Computed values

## C$_2$H$_5$CuO$_4$P (space group P2$_1$/c)
r²SCAN+rVV10 results
gap slope with pressure: -36.2 meV/GPa
theoretical gap slope with log volume: 0.78 eV
theoretical least direct gap slope with log volume: 0.38 eV
log moment slope with log volume: 0.02
hydrostatic bulk modulus: 21.4 GPa

## ordered Cs$_2$Ge$_{0.5}$Si$_{0.5}$S$_3$ (space group Cm)
r²SCAN+rVV10 results
gap slope with pressure: 32.1 meV/GPa
theoretical gap slope with log volume: -0.59 eV
theoretical least direct gap slope with log volume: -0.95 eV
hydrostatic bulk modulus: 18.3 GPa

## LaAsO$_3$ (space group P2$_1$/m)
r2SCAN results
gap slope with pressure: -7.1 meV/GPa
theoretical gap slope with log volume: 0.75 eV
theoretical least direct gap slope with log volume: 0.73 eV
hydrostatic bulk modulus: 106 GPa

## Ru2O5 (space group C2/m)
r2SCAN results
gap slope with pressure: -4.9 meV/GPa
theoretical gap slope with log volume: 0.46 eV
theoretical least direct gap slope with log volume: -0.94 eV
log moment slope with log volume: -0.34
hydrostatic bulk modulus: 92.9 GPa

## C17H11NdO11 (space group P-1)
r²SCAN+rVV10 results
remark: 4f levels left out
gap slope with pressure: -58.4 meV/GPa
theoretical gap slope with log volume: 0.89 eV
theoretical least direct gap slope with log volume: 0.65 eV
hydrostatic bulk modulus: 15.2 GPa

## Ba$_5$Y$_2$Al$_2$ZrO$_{13}$ (space group P6$_3$/mmc)
r2SCAN results
gap slope with pressure: 8.3 meV/GPa
theoretical gap slope with log volume: -0.91 eV
theoretical least direct gap slope with log volume: -0.91 eV
hydrostatic bulk modulus: 110 GPa

## FeOCl (space group Pmmn)
r²SCAN+U+rVV10 results
gap slope with pressure: -20.2 meV/GPa
theoretical gap slope with log volume: 0.62 eV
theoretical least direct gap slope with log volume: 0.63 eV
log moment slope with log volume: 0.03
hydrostatic bulk modulus: 30.7 GPa
expt.: bulk modulus 45 GPa (FeOCl type, 6 K, XRD equation of state)

## MgZn2WN4 (space group I-42m)
r2SCAN results
gap slope with pressure: 6.4 meV/GPa
theoretical gap slope with log volume: -0.96 eV
theoretical least direct gap slope with log volume: -0.96 eV
hydrostatic bulk modulus: 151 GPa